Simulation summary

DFT (r2SCAN) predicts that Ta4BaNa3O12 (Im-3) has a computed band gap of 0.00 eV.
DFT (r2SCAN) predicts that a Rh2CoSe4(001) slab (C2/m) (terminated by Rh over Se and, on the other side, terminated by Se over Co) has a mean E_surf of 0.98 J m-2 and a mean direction-averaged surface stress (tensile positive) of 1.8 N/m.
DFT (r2SCAN) gives Zn3PdIr2Zr3 (P-62m) a product of resistivity and electron mean free path along the least favourable axis of 19.2 ×10⁻¹⁶ Ω m².
r²SCAN + SOC gives holes in scandium digermanate (Fd-3m) a 300 K Seebeck coefficient when doped to 1e+18 carriers per cubic centimeter of 770 μV K⁻¹, a 300 K Seebeck coefficient when doped to 1e+19 carriers per cubic centimeter of 572 μV K⁻¹, a 300 K Seebeck coefficient when doped to 1e+20 carriers per cubic centimeter of 374 μV K⁻¹ and a 300 K Seebeck coefficient when doped to 1e+21 carriers per cubic centimeter of 182 μV K⁻¹.
DFT (r2SCAN) predicts that a nearest-neighbor Ge(La)–H(i) pair in A-lanthanum sesquioxide (remark: the host may rearrange around Ge_La–H_i(-2)) has a binding energy ((Ge(La)–H(i))²⁻ from Ge(La)⁻ + H(i)⁻, energy cost of separating the pair) of 0.21 eV.
PET-OMat-S (machine-learned potential) predicts that the Ge(As) defect (site 2 of 2) in In7P3As4 (R3) (1 out of 8) has a substitution energy of 1.13 eV.
r²SCAN+rVV10 gives Al11O15N (Cm) a magnetic moment per atom of 0.00 μ_B/atom.
DFT (r2SCAN) predicts that MgB2GeO6 (R-3) (pressure: 4 GPa) has an optical absorption threshold at 10 per micron of 6.687 eV, a power reflection coefficient at 589 nm of 7.847 %, a refractive index n (λ = 589 nm) of 1.778, an imaginary part of the refractive index at 589 nm of 0.000, a refractive index n (λ = 193 nm) of 2.084 and an imaginary part of the refractive index at 193 nm of 0.086.
DFT (PBEsol) predicts that wurtzite ZnS (P63mc) (remark: without LO-TO splitting) has a highest phonon wavenumber at q = 0 (without LO–TO splitting) of 338 1/cm. Experimentally, ZnS (F-43m) has a highest zone-centre phonon of 277.5 cm⁻¹ (16 K, Raman scattering).
r²SCAN with HSE06 band edges predicts that crystalline Ta3WN4 on amorphous HfO2 with 2 O/nm² between them (remark: a learned potential made the glass; doubtful) has a barrier height ΦBp of 3.084 eV.
r²SCAN with HSE06 band edges gives the V(F) defect in HfBa3F10 (Cmcm) (at (0, 0.4, 0.04), Wyckoff 8f) an ε(0/+) − Ev of 7.54 eV, an Ec − ε(0/+) of 1.41 eV, an ε(-/0) − Ev of 8.45 eV and an Ec − ε(-/0) of 0.50 eV.
DFT (r2SCAN) gives Pt3La2Ge (Pmm2) (remark: metallic, and in good metals electrons carry most of the heat) a bulk-to-shear modulus ratio of 5.80, a longitudinal sound velocity of 3.40 km/s, a shear sound velocity of 1.27 km/s, a Debye sound velocity vD of 1.45 km/s, a Debye temperature of 152 K and a theoretical minimum κL of 0.41 W m-1 K-1.
DFT (r2SCAN) gives CoMnLaP2 (I-4m2) a modulus of elasticity in shear of 50.7 GPa, a Young's modulus of 128 GPa, a lateral contraction ratio ν of 0.26, a ρ of 6.16 g/cm3, a hydrostatic bulk modulus of 88.1 GPa and a universal anisotropy index A^U of 0.50.
r²SCAN + SOC predicts that RhSi3P3 (P21) has an intrinsic carrier concentration at 900 K of 5.1e+16 per cm³.
AM05 gives Al2CoNi2FeMn2 (P-4m2) a computed band gap of 0.00 eV.
DFT (r2SCAN) predicts that Ga4IrRh2Ru (R-3m) has a Ga 4s orbital occupancy per atom of 1.0, a mean energy of the filled gallium 4s states measured from the Fermi level of -8.15 eV, a Ga 4p orbital occupancy per atom of 2.1 and a mean energy of the filled gallium 4p states measured from the Fermi level of -4.81 eV.
DFT (r2SCAN) gives GaAg2BaF8 (P-1) a θCW of 256 K.
r²SCAN+U gives SnCrLaO6 (P-31c) a magnetic moment per atom of 0.11 μ_B/atom.
DFT (PBEsol) gives ScRbTe2 (R-3m) (uniaxial strain ε = -0.5% along [1-100]) (remark: doubtful) a mean clamped-ion dielectric constant of 8.416 and a directionally averaged long-wavelength refractive index of 2.901.
r²SCAN with HSE06 band edges gives Dy on Rb's site in Rb2SbB3O8 (P21/c) (site 4e at 0.21 0.1 0.42, in the growth that favours it most) (remark: further charges may be stable) a formation energy in the +2 charge state with the Fermi level at the valence band maximum of -3.00 eV, a formation energy in the +1 charge state with the Fermi level at the valence band maximum of 0.30 eV and a formation energy in the 0 charge state with the Fermi level at the valence band maximum of 2.77 eV.
DFT (r2SCAN) gives Pd5IrV2 (Amm2) a magnetic moment per atom of 0.00 μ_B/atom.
r²SCAN+U gives LiFeF4 (C2/c) a bulk modulus B0 of 39 GPa.
r²SCAN + SOC predicts that Li2B3O4F3 (P2_12_12_1) has a SOC-induced valence-band spin splitting of 0.00 meV and a conduction-band spin splitting of 0.00 meV.
DFT (r2SCAN) gives AuTm (Cmcm) a N(EF) including spin-orbit coupling of 0.65 per eV per atom.